Simulation summary

| Formula | Space group | Method | Result | observed |
|---|---|---|---|---|
| PbYCuO3 | Cmcm | DFT (r2SCAN) | lead electric field gradient (Vzz) 23.4 ×10²¹ V/m²; EFG asymmetry parameter η at the Pb site 0.79; yttrium electric field gradient (Vzz) 11.6 ×10²¹ V/m²; EFG asymmetry parameter η at the Y site 0.27; copper electric field gradient (Vzz) -10.8 ×10²¹ V/m²; EFG asymmetry parameter η at the Cu site 0.12 | - |
| triclinic K2CuCr2O8·2H2O | P-1 | r²SCAN+U | potassium electric field gradient (Vzz) -0.66 ×10²¹ V/m²; EFG asymmetry parameter η at the K site 0.73; K quadrupolar coupling magnitude 0.956 MHz; highest NQR transition frequency for K 0.519 MHz; copper electric field gradient (Vzz) -19.0 ×10²¹ V/m²; EFG asymmetry parameter η at the Cu site 0.06 | - |
| BaAgAl2 | Cmcm | DFT (r2SCAN) | barium electric field gradient (Vzz) 13.0 ×10²¹ V/m²; EFG asymmetry parameter η at the Ba site 0.66; Ba quadrupolar coupling magnitude 74.1 MHz; highest NQR transition frequency for Ba 39.6 MHz; silver electric field gradient (Vzz) 7.45 ×10²¹ V/m²; EFG asymmetry parameter η at the Ag site 0.49 | - |
| Na2CeInSe4 | P2/m | r²SCAN+rVV10 | indium electric field gradient (Vzz) 2.29 ×10²¹ V/m²; EFG asymmetry parameter η at the In site 0.76; In quadrupolar coupling magnitude 42.8 MHz; highest NQR transition frequency for In 6.79 MHz | - |
| tetragonal beryllium oxide | I4/m | DFT (r2SCAN) | beryllium electric field gradient (Vzz) -0.25 ×10²¹ V/m²; EFG asymmetry parameter η at the Be site 0.99; Be quadrupolar coupling magnitude 0.316 MHz; highest NQR transition frequency for Be 0.182 MHz; oxygen electric field gradient (Vzz) -1.91 ×10²¹ V/m²; EFG asymmetry parameter η at the O site 0.77 | BeO (P63mc): quadrupole coupling = 0.0394 MHz (for Be, for ⁹Be, by nuclear magnetic resonance, on a single crystal) |
| orthorhombic NiPd3Sb2 | Cmc21 | DFT (r2SCAN) | nickel electric field gradient (Vzz) -3.33 ×10²¹ V/m²; EFG asymmetry parameter η at the Ni site 0.86; Ni quadrupolar coupling magnitude 13.0 MHz; highest NQR transition frequency for Ni 7.29 MHz | - |
| tetragonal Na2TlPSe4 | P-421c | r²SCAN+rVV10 | sodium electric field gradient (Vzz) -0.87 ×10²¹ V/m²; EFG asymmetry parameter η at the Na site 0.15; Na quadrupolar coupling magnitude 2.18 MHz; highest NQR transition frequency for Na 1.10 MHz; thallium electric field gradient (Vzz) -6.05 ×10²¹ V/m²; EFG asymmetry parameter η at the Tl site 0.00 | - |
| Co2AlSi2 | P-3m1 | DFT (r2SCAN) | cobalt electric field gradient (Vzz) 0.81 ×10²¹ V/m²; EFG asymmetry parameter η at the Co site 0.00; Co quadrupolar coupling magnitude 8.19 MHz; highest NQR transition frequency for Co 1.75 MHz; aluminum electric field gradient (Vzz) 4.17 ×10²¹ V/m²; EFG asymmetry parameter η at the Al site 0.00 | - |
| monoclinic Ag2TiV2S6 | C2/m | DFT (r2SCAN) | silver electric field gradient (Vzz) -20.5 ×10²¹ V/m²; EFG asymmetry parameter η at the Ag site 0.02; titanium electric field gradient (Vzz) 1.99 ×10²¹ V/m²; EFG asymmetry parameter η at the Ti site 0.73; Ti quadrupolar coupling magnitude 11.9 MHz; highest NQR transition frequency for Ti 2.41 MHz | - |
| tetragonal Y5NiCu4 | P4/mmm | DFT (r2SCAN) | nickel electric field gradient (Vzz) 0.27 ×10²¹ V/m²; EFG asymmetry parameter η at the Ni site 0.00; Ni quadrupolar coupling magnitude 1.05 MHz; highest NQR transition frequency for Ni 0.524 MHz | - |
| cubic YPd4In | F-43m | DFT (r2SCAN) | yttrium electric field gradient (Vzz) 0.00 ×10²¹ V/m²; palladium electric field gradient (Vzz) -9.84 ×10²¹ V/m²; EFG asymmetry parameter η at the Pd site 0.00; Pd quadrupolar coupling magnitude 157 MHz; highest NQR transition frequency for Pd 47.1 MHz; indium electric field gradient (Vzz) 0.00 ×10²¹ V/m² | - |
| triclinic MgFe4(PO4)4 | P1 | r²SCAN+U | magnesium electric field gradient (Vzz) 1.42 ×10²¹ V/m²; EFG asymmetry parameter η at the Mg site 0.78; Mg quadrupolar coupling magnitude 6.85 MHz; highest NQR transition frequency for Mg 1.88 MHz | - |
| YPdAl2 | Cmcm | DFT (r2SCAN) | aluminum electric field gradient (Vzz) 1.96 ×10²¹ V/m²; EFG asymmetry parameter η at the Al site 0.23; Al quadrupolar coupling magnitude 6.94 MHz; highest NQR transition frequency for Al 2.06 MHz | - |
| Sr2CrSnO6 | C2/m | r²SCAN+U | strontium electric field gradient (Vzz) 3.42 ×10²¹ V/m²; EFG asymmetry parameter η at the Sr site 0.80; Sr quadrupolar coupling magnitude 25.3 MHz; highest NQR transition frequency for Sr 3.98 MHz; chromium electric field gradient (Vzz) -8.18 ×10²¹ V/m²; EFG asymmetry parameter η at the Cr site 0.00 | - |
| Mg3Rh2Ga7 | C2/c | DFT (r2SCAN) | rhodium electric field gradient (Vzz) -1.99 ×10²¹ V/m²; EFG asymmetry parameter η at the Rh site 0.58 | - |
| orthorhombic Ba5Sn2Te2 | Cmce | r²SCAN+rVV10 | tin electric field gradient (Vzz) 20.9 ×10²¹ V/m²; EFG asymmetry parameter η at the Sn site 0.13; tellurium electric field gradient (Vzz) 0.68 ×10²¹ V/m²; EFG asymmetry parameter η at the Te site 0.65 | - |
| triclinic VNICl3 | P-1 | r²SCAN+U+rVV10 | vanadium electric field gradient (Vzz) -11.3 ×10²¹ V/m²; EFG asymmetry parameter η at the V site 0.05; V quadrupolar coupling magnitude 14.2 MHz; highest NQR transition frequency for V 3.03 MHz; nitrogen electric field gradient (Vzz) 1.76 ×10²¹ V/m²; EFG asymmetry parameter η at the N site 0.30 | - |
| trigonal NaSnVCl6 | P-31c | r²SCAN+U+rVV10 | vanadium electric field gradient (Vzz) 7.29 ×10²¹ V/m²; EFG asymmetry parameter η at the V site 0.00; V quadrupolar coupling magnitude 9.17 MHz; highest NQR transition frequency for V 1.96 MHz; chlorine electric field gradient (Vzz) 11.0 ×10²¹ V/m²; EFG asymmetry parameter η at the Cl site 0.43 | - |
| orthorhombic Ba2SnGe | Amm2 | DFT (r2SCAN) | tin electric field gradient (Vzz) -20.1 ×10²¹ V/m²; EFG asymmetry parameter η at the Sn site 0.73; germanium electric field gradient (Vzz) -11.6 ×10²¹ V/m²; EFG asymmetry parameter η at the Ge site 0.67; Ge quadrupolar coupling magnitude 54.8 MHz; highest NQR transition frequency for Ge 8.79 MHz | - |
| monoclinic Sr8Pd2P | C2/m | r²SCAN+rVV10 | phosphorus electric field gradient (Vzz) 2.74 ×10²¹ V/m²; EFG asymmetry parameter η at the P site 0.35 | - |
| calcite calcium carbonate | - | DFT (r2SCAN) | calcium electric field gradient (Vzz) -1.38 ×10²¹ V/m²; EFG asymmetry parameter η at the Ca site 0.00; Ca quadrupolar coupling magnitude 1.37 MHz; highest NQR transition frequency for Ca 0.293 MHz; carbon electric field gradient (Vzz) 3.13 ×10²¹ V/m²; EFG asymmetry parameter η at the C site 0.00 | quadrupole coupling = 1.39 MHz (for Ca, give or take 0.1, for ⁴³Ca, by nuclear magnetic resonance) |
| La2RuIrP2O2 | P-4m2 | DFT (r2SCAN) | phosphorus electric field gradient (Vzz) -3.43 ×10²¹ V/m²; EFG asymmetry parameter η at the P site 0.72 | - |
| Rb2CoMnS4 | Fddd | r²SCAN+rVV10 | sulfur electric field gradient (Vzz) -5.37 ×10²¹ V/m²; EFG asymmetry parameter η at the S site 0.59; S quadrupolar coupling magnitude 9.00 MHz; highest NQR transition frequency for S 4.76 MHz | - |
| monoclinic Bi2CuMnO6 | C2/m | r²SCAN+U | bismuth electric field gradient (Vzz) 17.1 ×10²¹ V/m²; EFG asymmetry parameter η at the Bi site 0.44; Bi quadrupolar coupling magnitude 174 MHz; highest NQR transition frequency for Bi 28.5 MHz; copper electric field gradient (Vzz) -8.79 ×10²¹ V/m²; EFG asymmetry parameter η at the Cu site 0.07 | - |